Computed values

1. orthorhombic Ca$_3$SiH$_2$ (Cmcm): r2SCAN V/N 20 A^3/atom
2. monoclinic BaYF$_5$ (P2$_1$/m): r2SCAN V/N 16 A^3/atom
3. In6P3SbAs2 (Cm): r2SCAN V/N 28 A^3/atom
4. orthorhombic MnB$_4$O$_7$ (Pmn2$_1$): r²SCAN+U V/N 8 A^3/atom
5. tetragonal IrCo (I4$_1$/amd): PBEsol V/N 12 A^3/atom
6. monoclinic Sr$_3$Ca$_3$CoCu$_2$Al$_3$ (Cm), at a pressure of 0.5 GPa: PBEsol V/N 29 A^3/atom
7. rhombohedral KTl$_2$Pa$_3$S$_8$ (R3m): r²SCAN+rVV10 V/N 31 A^3/atom
8. In8Bi3 (C2/m): r²SCAN+rVV10 V/N 28 A^3/atom
9. layered LiVO$_2$ (R-3m): BEEF-vdW V/N 9 A^3/atom
10. hexagonal VNb$_4$N$_5$ (P-6m2): HISS V/N 10 A^3/atom
11. monoclinic ZrNbSe$_4$ (C2/m): r²SCAN+rVV10 V/N 24 A^3/atom
12. orthorhombic CoRuSiP (Pmn2$_1$): r2SCAN V/N 12 A^3/atom
13. monoclinic CaCuNiTe$_3$ (Pm): r2SCAN V/N 27 A^3/atom
14. tetragonal Gd$_3$Cu$_4$P$_4$O$_2$ (I4/mmm): r²SCAN+U V/N 15 A^3/atom
15. tetragonal Mg$_2$HgO$_3$ (I4/mmm): PET-OMAD-S (machine-learned potential) V/N 11 A^3/atom
16. trigonal InCrVF$_6$ (P312): r²SCAN+U V/N 16 A^3/atom
17. hexagonal MnZn$_2$Al$_6$ (P-62c): SevenNet-l3i5 (machine-learned potential) V/N 15 A^3/atom
18. monoclinic TlIn$_2$H$_3$F$_6$ (C2/m): PBEsol V/N 19 A^3/atom
19. Ba2Rh2Sb (C2/c): r²SCAN+rVV10 V/N 26 A^3/atom
20. trigonal Ba$_3$NiRu$_2$O$_9$ (P-3m1): r²SCAN+U V/N 13 A^3/atom
21. hexagonal La$_2$GaAl$_2$Ge (P-6m2), under biaxial strain of +0.5% in the (0001) plane: WC V/N 24 A^3/atom
22. C15H11CuN11 (P-1): r²SCAN+rVV10 V/N 10 A^3/atom
23. rhombohedral KMg$_4$Sb$_3$ (R-3m), under biaxial strain of +3% in the (0001) plane: r2SCAN V/N 32 A^3/atom
24. D019 Ni$_3$Sn: AM05 V/N 12 A^3/atom [lab value: volume = 12.89 Å³/atom (diffraction)]